DFT (r2SCAN) run on Nd3BeCrS7 [No. 173] finished: lattice vibrational entropy at 50 K = 32 J/(mol K), lattice vibrational entropy at 100 K = 103 J/(mol K), lattice vibrational entropy at 200 K = 239 J/(mol K), lattice vibrational entropy at 298 K = 341 J/(mol K), lattice vibrational entropy at 600 K = 536 J/(mol K), lattice vibrational entropy at 1000 K = 686 J/(mol K)
r²SCAN+U run on Ag2Mn(BO3)2 [R-3] finished: lattice vibrational entropy at 50 K = 21 J/(mol K), lattice vibrational entropy at 100 K = 63 J/(mol K), lattice vibrational entropy at 200 K = 142 J/(mol K), lattice vibrational entropy at 298 K = 208 J/(mol K), lattice vibrational entropy at 600 K = 356 J/(mol K), lattice vibrational entropy at 1000 K = 484 J/(mol K)
DFT (r2SCAN) run on Pd3PtGe [No. 12] finished: energy above hull (E_hull) = 81 meV per atom, cohesive energy per atom = 4.64 eV/atom, density of states at the Fermi level = 0.46 per eV per atom, γ_band = 5.45 mJ/(mol K²), calculated density = 12.85 g cm⁻³, heat of formation with spin-orbit effects included = -0.260 eV/atom
DFT (r2SCAN) run on LuMg2 Laves phase finished: energy above hull (E_hull) = 0.0 meV per atom, cohesive energy per atom = 2.63 eV/atom, density of states at the Fermi level = 0.76 per eV per atom, γ_band = 5.34 mJ/(mol K²), calculated density = 5.01 g cm⁻³
PBEsol+DMFT run on VMoS2Te2 [R3m] finished: electronic specific heat coefficient = 24.432 mJ/(mol K²)
DFT (PBEsol) run on fluorite CaF2 finished: isotropically averaged linear thermal expansion coefficient (TEC) at 300 K = 18.27 10⁻⁶/K, Gruneisen gamma at 300 K = 1.760, Cp at 300 K = 67.53 J/(mol K), absolute entropy at 298.15 K = 68.76 J/(mol K) [experimental value: linear thermal expansion coefficient = 19 10⁻⁶/K (293 K), Grüneisen parameter = 1.9 (298 K, from thermal expansion, thermal and elastic data), heat capacity = 68.7 J/(mol K) (300 K), standard entropy = 68.5 J/(mol K) (298 K)]
DFT (r2SCAN) run on Sr3Al2N4 [No. 52] finished: mean atomic volume Vat (T = 300 K) = 15.86 Å³ per atom, mass density at 300 K = 4.34 g cm⁻³, static-lattice bulk modulus = 93 GPa, 0 K bulk modulus = 90 GPa, 300 K bulk modulus = 89 GPa, heat capacity Cp at 300 K = 176.4 J/(mol K) [experimental value: Sr3Al2N4 (orthorhombic): density = 4.38 g/cm³ (single crystal, calculated from lattice parameters)]
DFT (r2SCAN) run on La2CrSi2 [No. 12] finished: energy above hull (E_hull) = 27 meV per atom, cohesive energy per atom = 4.76 eV/atom, density of states at the Fermi level = 0.12 per eV per atom, γ_band = 1.40 mJ/(mol K²), calculated density = 5.43 g cm⁻³
DFT (PBEsol) run on Cd2SrO3 [P-3m1] finished: lowest optical phonon frequency at Γ (imaginary shown as negative) = 86.08 cm-1, isotropically averaged linear thermal expansion coefficient (TEC) at 300 K = 13.13 10⁻⁶/K, CTE perpendicular to c at 300 K = 11.86 10⁻⁶/K, CTE ∥ c at 300 K = 15.66 10⁻⁶/K, Gruneisen gamma at 300 K = 1.857, Cp at 300 K = 136.50 J/(mol K)
r²SCAN, harmonic run on rhombohedral LaAlO3 [No. 167] finished: r2SCAN first phonon gap ω_top/ω_bottom (no gap = 1) = 1.02, DFT-r2SCAN zero point energy = 69.6 meV per atom, DFT (r2SCAN) vibrational entropy at T = 298 K = 90.0 J/(mol K)
DFT (r2SCAN) run on Sr3WO6 [No. 14] finished: constant-volume heat capacity at 50 K = 47 J/(mol K), constant-volume heat capacity at 100 K = 104 J/(mol K), constant-volume heat capacity at 200 K = 171 J/(mol K), constant-volume heat capacity at 298 K = 203 J/(mol K), constant-volume heat capacity at 600 K = 235 J/(mol K), constant-volume heat capacity at 1000 K = 244 J/(mol K)
DFT (r2SCAN) run on Sc5HfRu6 [No. 71] finished: energy above hull (E_hull) = 0.0 meV per atom, cohesive energy per atom = 5.99 eV/atom, density of states at the Fermi level = 0.63 per eV per atom, γ_band = 17.9 mJ/(mol K²), calculated density = 8.54 g cm⁻³, heat of formation with spin-orbit effects included = -0.630 eV/atom
DFT (r2SCAN) run on YPtZn4 [No. 63] finished: energy above hull (E_hull) = 101 meV per atom, cohesive energy per atom = 3.10 eV/atom, density of states at the Fermi level = 0.45 per eV per atom, γ_band = 6.30 mJ/(mol K²), calculated density = 8.65 g cm⁻³, heat of formation with spin-orbit effects included = -0.482 eV/atom
DFT (r2SCAN) run on Y2MnNiGe4 [Amm2] finished: energy above hull (E_hull) = 95 meV per atom, cohesive energy per atom = 4.55 eV/atom, density of states at the Fermi level = 0.50 per eV per atom, γ_band = 9.36 mJ/(mol K²), calculated density = 6.51 g cm⁻³
DFT (r2SCAN) run on PbSi7 [No. 35] finished: lowest optical phonon frequency at Γ (imaginary shown as negative) = 65.49 cm-1, isotropically averaged linear thermal expansion coefficient (TEC) at 300 K = 2.932 10⁻⁶/K, Gruneisen gamma at 300 K = 0.443, Cp at 300 K = 166.96 J/(mol K), absolute entropy at 298.15 K = 196.08 J/(mol K)
PBEsol+DMFT run on ZrFeP [No. 62] finished: electronic specific heat coefficient = 7.425 mJ/(mol K²)